1. γ-CuCl: DFT (r2SCAN) ΔH_f -0.55 eV/atom; vs observed: formation enthalpy -0.711 eV/atom (nantokite, 298 K)
2. PdSr2LiH6 (space group No. 123): DFT (r2SCAN) r2SCAN resistivity of a square wire of width 8 nm at 300 K 57.8 uOhm cm
3. MoWN2 (space group No. 187): DFT (r2SCAN) V/N 10.0 Å^3/atom
4. In2YN3 (space group No. 164), on the lattice of YSc2N3: DFT (PBE) (remark: doubtful) static relative permittivity 30.6
5. SnTl4S3 (space group No. 9): r2SCAN+rVV10 ΔH_f -0.43 eV/atom
6. LiGeBO4 (space group No. 82): DFT (r2SCAN) V/N 10.0 Å^3/atom; vs observed: volume 9.99 Å³/atom (diffraction)
7. Ni3Mg2O5 (space group No. 166): DFT (r2SCAN) B_0 196 GPa
8. nitratine (NaNO3): LAK computed bandgap energy 3.65 eV
9. Mn3Li2Te2O12 (space group No. 148): DFT (r2SCAN) D_calc 5.14 g/cm^3, formation energy with respect to competing phases 23 meV/atom, atomisation energy per atom 4.45 eV/atom
10. RuVSi (space group No. 216): DFT (r2SCAN) V/N 15.3 Å^3/atom
11. bcc W, -3% biaxial strain in the (001) plane, other dimensions held: DFT (r2SCAN) basal-plane ρλ 7.707 10⁻¹⁶ Ω m², product of resistivity and electron mean free path along the c direction 7.976 10⁻¹⁶ Ω m², E(ε) − E(0) 70.94 meV/atom, direction-averaged in-plane stress σ_ip (positive for tension) -25.98 GPa
12. CsRbAu2O2 (space group Immm): DFT (r2SCAN) total magnetic moment per atom 0.00 Bohr magnetons per atom
13. Be2CuFe (space group No. 123): DFT (r2SCAN) total magnetic moment per atom 0.00 Bohr magnetons per atom
14. ZrPbO4 (space group No. 88): DFT (r2SCAN) ΔH_f -2.31 eV/atom
15. NaCu3Te2 (space group R-3m): hybrid DFT (HSE06) computed minimum vertical gap between the valence and conduction bands 1.03 eV, D_calc 6.15 g/cm^3, formation energy with respect to competing phases 26 meV/atom
16. SnBrCl (space group R-3): r2SCAN+rVV10 D_calc 3.32 g/cm^3, atomisation energy per atom 3.05 eV/atom